DFT results

We ran r2SCAN+rVV10 on trigonal Cs6Po2O in P-3m1 and found that its nearest neighbours (Cs–O) is 2.85 Å and its nearest neighbours (Cs–Po) is 3.95 Å.
We ran r2SCAN meta-GGA on triclinic BaAu(HF2)F4 in P-1 and found that its mean Bader basin volume (Ba) is 24.1 Å³, its mean Bader basin volume (Au) is 19.0 Å³, its mean Bader basin volume (H) is 0.8 Å³ and its mean Bader basin volume (F) is 15.1 Å³.
When TaN on CdTe(001) is calculated with r2SCAN with HSE06 band edges (remark: this method failed a lab check: a barrier's change between two contacts on one III–V crystal; this method failed a lab check: a barrier's change between two nitrides or other such compounds on Si or Ge), the electron barrier is 0.413 eV and the hole barrier is 0.830 eV.
When monoclinic ordered Hg0.5Cd0.25Zn0.25S in P2 is calculated with r2SCAN meta-GGA, the density is 6.10 g/cm³, the energy above competing phases is 25 meV/atom and the cohesive energy is 2.45 eV/atom.
When sulvanite-type Cu3VSe4 (temperature: 300) is calculated with HSE06 hybrid DFT, the lattice thermal conductivity along c at 300 K by the Boltzmann equation in HSE06 is 5.40 W/(m K). In the lab, it shows a thermal conductivity of 3.7 W/(m K) (polycrystal, 323 K).
We ran r2SCAN meta-GGA on monoclinic Ni2Co3O8 in C2/m and found that its mean absorption of a small sphere in water from 400 to 700 nm is 14.1 μm² per μm³.
We ran BEEF-vdW on tetragonal YScSb in P4/nmm and found that its volume is 25.7 Å³/atom.
We ran r2SCAN+rVV10 on chalcopyrite LiGaTe2 in I-42d (300 K) and found that its lattice thermal conductivity (a) is 5.3 W/(m K), its lattice thermal conductivity (b) is 5.3 W/(m K) and its lattice thermal conductivity (c) is 7.2 W/(m K).